Calculations on the Ca–O complex in Al<sub>18</sub>Ga<sub>18</sub>N<sub>36</sub> with VASP (PBE+U) yield a trap energy measured from the top of the valence band of 0.5234 eV, a hole capture barrier of 2.85e-07 eV, a log10(h⁺ capture coeff.) of -6.86 cm³/s and an energy of the luminescence band of 3.26 eV.

With r²SCAN, we obtain for Li<sub>4</sub>Ca<sub>3</sub>Si<sub>2</sub>N<sub>6</sub> (C2/m) a ΔH<sub>f</sub> of -1.15 eV/atom.

Calculations on Rb<sub>3</sub>Mn<sub>2</sub>O<sub>4</sub> (C2) with r2SCAN+rVV10 yield a highest magnetic moment on any atom of 3.57 μB, a μ_0M_s of 0.00 T and a FM stabilisation energy against the most favourable competing order of -157 meV per magnetic atom.

Calculations on Tl<sub>3</sub>GaF<sub>6</sub> (R-3) with r2SCAN+rVV10 yield a cell volume per atom of 17.3 A^3/atom.

With r2SCAN+U, we obtain for Li<sub>3</sub>Fe<sub>2</sub>O<sub>5</sub> (C2/m) a mass per unit volume of 4.02 g/cc.

With LDA, we obtain for galena (PbS) (remark: doubtful: the gap is so narrow that the bands may be crossed or inverted) a computed band gap of 0.06 eV. Experiment gives it a band gap of 0.4 eV (bulk).

With r²SCAN, we obtain for Ba<sub>3</sub>FeRuO<sub>7</sub> (I4mm) a cell volume per atom of 14.5 A^3/atom.

Calculations on Hf<sub>3</sub>AlB<sub>4</sub> (P-6m2) with phonons alone in r2SCAN, at 300 K yield an electron λ<sub>mfp</sub> (300 K, r2SCAN) of 11.0 nm.

Calculations on LiScPd<sub>2</sub> (Fm-3m) with PBE yield a ΔH<sub>f</sub> of -0.73 eV/atom.

Calculations on Hg2NbMoSe4 (Pmm2) with optB88-vdW yield a ΔH<sub>f</sub> of -0.57 eV/atom.

Calculations on PdAuCu<sub>6</sub> (Fm-3m) with PBEsol yield a density of states N(E) averaged over approximately E<sub>F</sub> ± 0.4 eV of 0.267 states/eV per atom, an isotropic shear modulus μ (Hill approximation) of 65.38 GPa, a Hill-averaged Young's modulus of 174.3 GPa, a Γ-point frequency of the computational cell's topmost phonon branch of 250.9 cm-1, an energy relative to the composition-weighted average of AuCu<sub>3</sub> and PdCu<sub>3</sub> in their Pm-3m forms of -6.321 meV/atom and a ν<sub>VRH</sub> of 0.333.

Calculations on Sm<sub>2</sub>Mg<sub>7</sub>Sb<sub>7</sub> (P-3m1) with r²SCAN yield a ΔH<sub>f</sub> of -0.67 eV/atom.

With PBE+D3(BJ), we obtain for a sheet of TaWS<sub>3</sub>Se (C2/m) (number of layers: 2) a cleavage energy of 0.59 J m⁻².

Calculations on La<sub>2</sub>NiBi<sub>4</sub> (P-4m2) with r2SCAN+rVV10 yield a computed band gap of 0.00 eV.

With r²SCAN, we obtain for CuBe2GaS4 (I-42m) a ΔH<sub>f</sub> of -0.94 eV/atom.

Calculations on CuPS (Imm2) with HSEsol yield a net magnetization of 0.00 μ_B/atom.

Calculations on HfTiO<sub>4</sub> (P-4m2) with r²SCAN yield a ΔH<sub>f</sub> of -3.43 eV/atom. Experiment gives HfTiO4 (orthorhombic alpha-PbO2 type, disordered, Pbcn) a formation enthalpy of -2034 kJ/mol (powder, 298 K, oxide-melt solution calorimetry with tabulated oxide enthalpies).

Calculations on MnBrCl (P21212) with r2SCAN+U+rVV10 yield a net magnetization of 0.00 μ_B/atom.

Calculations on ScFeB2 (Pnma) with r²SCAN yield a spin polarization of the current (negative for minority spin) of 20 %, an ω<sub>p</sub>,min over all directions of 1.23 eV, a largest principal plasma frequency of 1.45 eV, a resistivity × mean free path (ρλ) of 62.2 10⁻¹⁶ Ω m², a best-axis resistivity scaling figure of merit ρ<sub>0</sub> × λ of 58.7 10⁻¹⁶ Ω m² and a product of bulk resistivity and mean free path along the least favourable axis of 67.6 10⁻¹⁶ Ω m².

Calculations on Cs2GeF6 (Fm-3m) with LDA yield a computed band gap of 6.53 eV.

With PET-OMAD-S (machine-learned potential), we obtain for HfZrAlN<sub>3</sub> (I4mm) (remark: without LO-TO splitting) a top zone-centre optical mode of 645 cm-1.

Calculations on MoRu<sub>2</sub>Al (Fm-3m) with WC yield a Fermi velocity averaged over the Fermi surface of 2.312 10⁵ m/s.

With PBEsol, we obtain for RuSi (P6<sub>3</sub>/mmc) (remark: doubtful) a Fermi velocity averaged over the Fermi surface of 2.434 10⁵ m/s.

With r²SCAN, we obtain for NaLiZnCl4 (Pc) a high-frequency dielectric constant ε<sub>∞</sub> (r2SCAN) of 2.44.

Calculations on cubic TaC (under 12 GPa pressure) with r²SCAN yield a cell volume per atom of 10.7 A^3/atom. Experiment gives TaC (Fm-3m) at ambient pressure a volume of 11.04 Å³/atom (diffraction).

With SCAN, we obtain for TiN a density of states N(E) averaged over approximately E<sub>F</sub> ± 0.4 eV of 0.400 states/eV per atom.

With WC, we obtain for beta-Li<sub>3</sub>N (P6<sub>3</sub>/mmc) (under uniaxial strain of -1.5% in the [1-100] direction) an E<sub>strain</sub> of 0.718 meV/atom and a tension-positive uniaxial stress of -1.836 GPa.

With r²SCAN, we obtain for CsK4Br5 (I4/mmm) a net magnetization of 0.00 μ_B/atom.

With r2SCAN+rVV10, we obtain for Zn3PI3 (Pm) a mass per unit volume of 4.93 g/cc, an energy relative to competing phases of -4 meV/atom and a cohesive energy (E<sub>coh</sub>) of 2.39 eV/atom. In experiments on Zn3PI3 (disordered defect zincblende, F-43m), the density is 4.87 g/cm³.

With PBE, we obtain for a CsBaPt<sub>4</sub>(110) slab (F-43m) a surface energy σ of 0.63 J m⁻².

With r²SCAN, we obtain for LaRhGa<sub>3</sub> (I4mm) a computed band gap of 0.00 eV.

With r2SCAN+rVV10, from the Fermi surface, we obtain for LiPdPt<sub>2</sub>B (P-62m) a directionally averaged Drude plasma energy of 5.07 eV.